1. monoclinic GaHf<sub>3</sub>N<sub>5</sub> (C2/m): r²SCAN V/N 13 Å3/atom
2. BePbSb2 (I-42d), -1% biaxial strain in the (100) plane: HSEsol V/N 28 Å3/atom
3. tetragonal LaIrPtAl<sub>2</sub> (P4/nmm): r²SCAN V/N 19 Å3/atom
4. monoclinic BaAg<sub>2</sub>GeSSe<sub>3</sub> (Cm), -1.5% [100] uniaxial strain: HSE06 V/N 26 Å3/atom
5. Cr4N (Cmmm): r²SCAN V/N 10 Å3/atom
6. Sc2Zr2CoNiZn2 (I4mm), at 4 GPa: PET-OMat-S (machine-learned potential) V/N 17 Å3/atom
7. KAu3Sn3 (Pmmn): r²SCAN V/N 24 Å3/atom [experiment: volume 23.64 Å³/atom (293 K, diffraction)]
8. trigonal ordered In<sub>0.5</sub>Ga<sub>0.5</sub>Te (P3m1): rVV10 V/N 34 Å3/atom
9. hexagonal PtCu<sub>6</sub>Pb (P-6m2): PET-OMat-S (machine-learned potential) V/N 14 Å3/atom
10. BaAl3 (Cmcm): r²SCAN V/N 26 Å3/atom
11. cubic Mn<sub>3</sub>CdN (Pm-3m): LDA (remark: not the ground state) V/N 11 Å3/atom
12. monoclinic CsRbSiTe<sub>2</sub>S (C2/m): r2SCAN+rVV10 V/N 39 Å3/atom
13. monoclinic Eu<sub>3</sub>V<sub>2</sub>O<sub>8</sub> (C2): r²SCAN V/N 14 Å3/atom
14. tetragonal Nb<sub>5</sub>Ge<sub>3</sub>: PBE V/N 17 Å3/atom
15. triclinic Fe<sub>8</sub>OsAl<sub>6</sub>Si<sub>9</sub> (P-1): r²SCAN V/N 12 Å3/atom
16. Li2Co(SO4)2 (P21/c): r2SCAN+U V/N 12 Å3/atom [experiment: Li2Co(SO4)2 (Pbca): volume 11.05 Å³/atom (298 K, diffraction)]
17. rhombohedral Sr<sub>4</sub>SnS<sub>5</sub> (R-3m): PBEsol V/N 26 Å3/atom
18. Mg2Lu3In (P-3m1): MACE-MPA-0 (machine-learned potential) V/N 26 Å3/atom
19. tetragonal BaMgIn<sub>3</sub> (I-4m2), +0.75% [100] uniaxial strain: SevenNet-0 (machine-learned potential) V/N 31 Å3/atom
20. trigonal In<sub>5</sub>Ga<sub>3</sub>Se<sub>7</sub>S (P3m1): rev-vdW-DF2 V/N 28 Å3/atom
21. monoclinic POFCl<sub>2</sub> (P2<sub>1</sub>/c), 8 GPa: r2SCAN+D4 V/N 16 Å3/atom
22. tetragonal ZrCuGa<sub>2</sub> (P4/mmm), 1.5 GPa: PET-MAD-S 1.6 (machine-learned potential) V/N 16 Å3/atom
23. trigonal Mg<sub>2</sub>Ga<sub>2</sub>SeS<sub>4</sub> (P-3m1): vdW-DF3-opt2 V/N 21 Å3/atom
24. hexagonal NbCoGa (P-62m): PBEsol V/N 14 Å3/atom